compound	space group	case	theory	result	observed
Ba3O9PtRuY	C2/m, monoclinic	-	DFT-r2SCAN	phonon contribution to the entropy (T = 50 K) 40 J/(mol K); phonon contribution to the entropy (T = 100 K) 120 J/(mol K); phonon contribution to the entropy (T = 200 K) 264 J/(mol K); phonon contribution to the entropy (T = 298 K) 376 J/(mol K); phonon contribution to the entropy (T = 600 K) 609 J/(mol K); phonon contribution to the entropy (T = 1000 K) 794 J/(mol K)	-
intermetallic Ta2PtGa3	P63/mmc, hexagonal	-	DFT-r2SCAN	formation energy relative to the convex hull 55 meV atom⁻¹; cohesive energy 5.47 eV atom⁻¹; D(E_F) 0.30 per eV per atom; bare electronic specific heat coefficient γ 4.20 mJ/(mol K²); density 13.82 g/cc; formation energy per atom including spin-orbit coupling -0.441 eV atom⁻¹	-
AsIn3P2	Imm2, orthorhombic	-	DFT-r2SCAN	lowest zone-centre optic mode frequency (negative when imaginary) 60.23 cm⁻¹; mean coefficient of linear thermal expansion at T = 300 K 4.952 ppm/K; average Grüneisen parameter at 300 K 0.671; heat capacity at constant pressure (300 K) 138.24 J/(mol K); third-law entropy at 298.15 K 203.34 J/(mol K)	-
BaSr2F8	Immm	-	DFT-r2SCAN	formation energy relative to the convex hull 65 meV atom⁻¹; cohesive energy 4.55 eV atom⁻¹; D(E_F) 0.63 per eV per atom; bare electronic specific heat coefficient γ 16.4 mJ/(mol K²); density 4.75 g/cc	-
V3Te2 (vanadium telluride)	I4/mmm, tetragonal	-	PBEsol+DMFT	γ_el 11.420 mJ/(mol K²)	-
Rb2NbF6 (rubidium niobium fluoride)	P-3m1, trigonal	-	DFT-r2SCAN	phonon contribution to the entropy (T = 50 K) 45.9 J/(mol K); phonon contribution to the entropy (T = 100 K) 117.0 J/(mol K); phonon contribution to the entropy (T = 200 K) 225.0 J/(mol K); phonon contribution to the entropy (T = 298 K) 300.6 J/(mol K); phonon contribution to the entropy (T = 600 K) 447.3 J/(mol K); phonon contribution to the entropy (T = 1000 K) 559.8 J/(mol K)	-
CeTi4S8 (cerium titanium sulfide)	R-3m, rhombohedral	-	DFT-r2SCAN	formation energy relative to the convex hull 9 meV atom⁻¹; cohesive energy 5.31 eV atom⁻¹; D(E_F) 0.60 per eV per atom; bare electronic specific heat coefficient γ 18.3 mJ/(mol K²); density 3.55 g/cc	-
AgTlTe (silver thallium telluride)	Pnma, orthorhombic	-	PET-OMAD-S (machine-learned potential)	lowest zone-centre optic mode frequency (negative when imaginary) 23.35 cm⁻¹; mean coefficient of linear thermal expansion at T = 300 K 15.66 ppm/K; average Grüneisen parameter at 300 K 1.317; heat capacity at constant pressure (300 K) 75.33 J/(mol K); third-law entropy at 298.15 K 172.20 J/(mol K)	standard entropy 178.7 J/(mol K) (298 K, EMF)
Sc4BiP2 (scandium bismuth phosphide)	Cmcm, orthorhombic	-	DFT-r2SCAN	formation energy relative to the convex hull 9 meV atom⁻¹; cohesive energy 4.86 eV atom⁻¹; D(E_F) 0.60 per eV per atom; bare electronic specific heat coefficient γ 9.80 mJ/(mol K²); density 4.90 g/cc; formation energy per atom including spin-orbit coupling -1.255 eV atom⁻¹	-
intermetallic VW2	I4/mmm, tetragonal	+4.5% shear strain between [001] and [110]	PBEsol+DMFT	γ_el 3.546 mJ/(mol K²)	-
S2Se4Te2TiV3	P3m1, trigonal	-	PBEsol+DMFT	γ_el 48.28 mJ/(mol K²)	-
CaRhBi	Pnma	-	DFT-r2SCAN	formation energy relative to the convex hull 21 meV atom⁻¹; cohesive energy 3.92 eV atom⁻¹; D(E_F) 0.51 per eV per atom; bare electronic specific heat coefficient γ 3.60 mJ/(mol K²); density 8.43 g/cc; formation energy per atom including spin-orbit coupling -0.609 eV atom⁻¹	-
CuPd2	I4/mmm	-	DFT-r2SCAN	lowest zone-centre optic mode frequency (negative when imaginary) 122.1 cm⁻¹; mean coefficient of linear thermal expansion at T = 300 K 12.41 ppm/K; average Grüneisen parameter at 300 K 2.271; heat capacity at constant pressure (300 K) 75.06 J/(mol K); third-law entropy at 298.15 K 106.83 J/(mol K)	-
LiCaAlN2 (lithium calcium aluminum nitride)	P21/c, monoclinic	-	DFT-r2SCAN	phonon contribution to the entropy (T = 50 K) 1.5 J/(mol K); phonon contribution to the entropy (T = 100 K) 10.5 J/(mol K); phonon contribution to the entropy (T = 200 K) 40.5 J/(mol K); phonon contribution to the entropy (T = 298 K) 71.0 J/(mol K); phonon contribution to the entropy (T = 600 K) 143.0 J/(mol K); phonon contribution to the entropy (T = 1000 K) 203.0 J/(mol K)	-
BaMg2Zn2Sn2	R-3m	-	DFT-r2SCAN	formation energy relative to the convex hull 91 meV atom⁻¹; cohesive energy 2.48 eV atom⁻¹; D(E_F) 0.21 per eV per atom; bare electronic specific heat coefficient γ 3.43 mJ/(mol K²); density 5.26 g/cc; formation energy per atom including spin-orbit coupling -0.352 eV atom⁻¹	-
intermetallic TaMo3	P4/mmm, tetragonal	-	DFT-r2SCAN	lowest zone-centre optic mode frequency (negative when imaginary) 128.6 cm⁻¹; mean coefficient of linear thermal expansion at T = 300 K 4.905 ppm/K; linear thermal expansivity normal to the c-axis at 300 K 4.561 ppm/K; c-axis coefficient of thermal expansion (CTE) at 300 K 5.594 ppm/K; average Grüneisen parameter at 300 K 1.569; heat capacity at constant pressure (300 K) 94.84 J/(mol K)	-